PET-OMAD-S (machine-learned potential) run on intermetallic Mg₂ScPd₂ in C2/m finished: wavenumber of the lowest-lying optical phonon at the Brillouin zone centre (negative if imaginary) = 78.93 1/cm
HSE06 run on SrMgZnGa2 in I-4m2, +1.5% biaxial strain in the (110) plane finished: wavenumber of the lowest-lying optical phonon at the Brillouin zone centre (negative if imaginary) = 90.38 1/cm
PBEsol run on AlB2N3 in P3m1, +2% biaxial strain in the (11-20) plane finished: wavenumber of the lowest-lying optical phonon at the Brillouin zone centre (negative if imaginary) = 235.1 1/cm, mean κ_lat (T = 300 K) = 85.94 W/mK, in-plane (⊥ c) lattice thermal conductivity at 300 K = 96.94 W/mK, lattice thermal conductivity κL along c at 300 K = 63.95 W/mK, average lattice thermal conductivity of the isotopically pure crystal at 300 K = 90.78 W/mK
HSE12s run on potassium indium selenide KInSe in Cmcm, at the lattice parameters of KAuSe finished: wavenumber of the lowest-lying optical phonon at the Brillouin zone centre (negative if imaginary) = -82.21 1/cm
PBEsol run on tantalum gallium silicide Ta₂GaSi in R3m finished: wavenumber of the lowest-lying optical phonon at the Brillouin zone centre (negative if imaginary) = 127.8 1/cm
PBEsol run on Ni2B3 in P63/mmc finished: wavenumber of the lowest-lying optical phonon at the Brillouin zone centre (negative if imaginary) = 142.9 1/cm
MACE-MPA-0 (machine-learned potential) run on iron diboride (FeB₂) in R3̄m finished: wavenumber of the lowest-lying optical phonon at the Brillouin zone centre (negative if imaginary) = 147.9 1/cm
r2SCAN run on intermetallic Pt₂AuAg₃ in P4/mmm, pressure: 3 GPa finished: wavenumber of the lowest-lying optical phonon at the Brillouin zone centre (negative if imaginary) = 46.69 1/cm
HSE06 run on potassium rhodium fluoride KRhF₆ in R3̄, pressure: 20 GPa finished: wavenumber of the lowest-lying optical phonon at the Brillouin zone centre (negative if imaginary) = -520.1 1/cm
r2SCAN run on Heusler YPd₂Sn, pressure: 7.5 GPa finished: wavenumber of the lowest-lying optical phonon at the Brillouin zone centre (negative if imaginary) = 80.00 1/cm, total EPC strength λ = 1.103, electron MFP at 300 K = 3.015 nm [expt.: YPd2Sn (Fm-3m) at ambient pressure: electron–phonon coupling constant 0.7 (polycrystal, by McMillan's formula, inverted McMillan formula from Tc and the Debye temperature)]
PET-OMAD-S (machine-learned potential) run on AgBGe₄N₄ in P4̄3m finished: wavenumber of the lowest-lying optical phonon at the Brillouin zone centre (negative if imaginary) = 51.38 1/cm
PBEsol run on Na₂Mg₂Si₂O₇ in P3̄1m (remark: doubtful: two programs disagree under PBEsol) finished: wavenumber of the lowest-lying optical phonon at the Brillouin zone centre (negative if imaginary) = -30.72 1/cm
r2SCAN+D3(BJ) run on Mg2Al2Se5 in P-3m1 finished: wavenumber of the lowest-lying optical phonon at the Brillouin zone centre (negative if imaginary) = 38.01 1/cm, mean κ_lat (T = 300 K) = 6.366 W/mK, in-plane (⊥ c) lattice thermal conductivity at 300 K = 9.018 W/mK, lattice thermal conductivity κL along c at 300 K = 1.061 W/mK, average lattice thermal conductivity of the isotopically pure crystal at 300 K = 6.619 W/mK
r2SCAN run on strontium zirconium lead oxide Sr₄Zr₃PbO₁₂ in Im3̄m finished: wavenumber of the lowest-lying optical phonon at the Brillouin zone centre (negative if imaginary) = -172.7 1/cm, average ε∞ = 4.265, isotropically averaged refractive index n(λ → ∞) = 2.065, double refraction (ne − no) = 0.000
HSE06 run on Y₂AsN in P4/mmm finished: wavenumber of the lowest-lying optical phonon at the Brillouin zone centre (negative if imaginary) = -195.9 1/cm
PBEsol run on intermetallic InZrCu₄ in F4̄3m finished: wavenumber of the lowest-lying optical phonon at the Brillouin zone centre (negative if imaginary) = 101.1 1/cm
HSE06 run on intermetallic Nb₂Pt in I4/mcm finished: wavenumber of the lowest-lying optical phonon at the Brillouin zone centre (negative if imaginary) = 97.40 1/cm
SevenNet-l3i5 (machine-learned potential) run on intermetallic PtRhAl₂ in I4̄m2 finished: wavenumber of the lowest-lying optical phonon at the Brillouin zone centre (negative if imaginary) = 91.55 1/cm
PBEsol run on Cu3Au-type VIr₃, uniaxial strain ∥ [001]: +3%, transverse dimensions constant finished: wavenumber of the lowest-lying optical phonon at the Brillouin zone centre (negative if imaginary) = 85.87 1/cm
HSE06+D3(BJ) run on TaSnSSe3 in P3m1 finished: wavenumber of the lowest-lying optical phonon at the Brillouin zone centre (negative if imaginary) = 30.00 1/cm
HSE06 run on delafossite LaCuO₂, under biaxial strain of -2.4% in the (0001) plane finished: wavenumber of the lowest-lying optical phonon at the Brillouin zone centre (negative if imaginary) = 118.4 1/cm
PET-OMat-S (machine-learned potential) run on intermetallic Ta₃Sn in Cmcm finished: wavenumber of the lowest-lying optical phonon at the Brillouin zone centre (negative if imaginary) = -71.98 1/cm
PBEsol run on CsKZn2P2 in P-3m1 finished: wavenumber of the lowest-lying optical phonon at the Brillouin zone centre (negative if imaginary) = 51.15 1/cm
r2SCAN run on europium rhodium silicide EuRhSi in P4/nmm finished: wavenumber of the lowest-lying optical phonon at the Brillouin zone centre (negative if imaginary) = 89.85 1/cm
r2SCAN run on yttrium bismuth oxide YBiO₃ in R3̄, pressure: 2 GPa finished: wavenumber of the lowest-lying optical phonon at the Brillouin zone centre (negative if imaginary) = 112.1 1/cm, average ε∞ = 4.992, isotropically averaged refractive index n(λ → ∞) = 2.234, double refraction (ne − no) = -0.069
r2SCAN run on barium magnesium copper phosphide Ba₃Mg₂Cu₂P₄ in P3̄m1, at the lattice parameters of Ba₃Mg₂Cu₂As₄ finished: wavenumber of the lowest-lying optical phonon at the Brillouin zone centre (negative if imaginary) = 47.02 1/cm
PBEsol run on BC8 silicon (remark: metallic, and in good metals electrons carry most of the heat; the lattice part leaves out scattering by electrons, so may be too high) finished: wavenumber of the lowest-lying optical phonon at the Brillouin zone centre (negative if imaginary) = 148.6 1/cm, mean κ_lat (T = 300 K) = 13.13 W/mK, average lattice thermal conductivity of the isotopically pure crystal at 300 K = 13.32 W/mK [expt.: thermal conductivity 20 W/(m K) (polycrystal, 300 K, measured total)]
optB88-vdW run on yttrium ruthenium silver carbide Y₂RuAgC in P4/mmm finished: wavenumber of the lowest-lying optical phonon at the Brillouin zone centre (negative if imaginary) = 49.99 1/cm
LDA run on InSiCN in P3m1 finished: wavenumber of the lowest-lying optical phonon at the Brillouin zone centre (negative if imaginary) = 159.8 1/cm
PET-MAD-S 1.6 (machine-learned potential) run on BaCu3B2 in P6/mmm finished: wavenumber of the lowest-lying optical phonon at the Brillouin zone centre (negative if imaginary) = 56.85 1/cm
r2SCAN run on strontium oxide (SrO) in P6₃/mmc, initialized in the wurtzite phase finished: wavenumber of the lowest-lying optical phonon at the Brillouin zone centre (negative if imaginary) = 125.9 1/cm, average ε∞ = 3.156, isotropically averaged refractive index n(λ → ∞) = 1.776, double refraction (ne − no) = 0.006 [expt.: SrO (Fm-3m): refractive index 1.871 (at 589 nm); SrO (NaCl type, Fm-3m): electronic permittivity 3.31]
MACE-MPA-0 (machine-learned potential) run on intermetallic Ir₃AgCu₂Al₂ in Pmmm finished: wavenumber of the lowest-lying optical phonon at the Brillouin zone centre (negative if imaginary) = 73.24 1/cm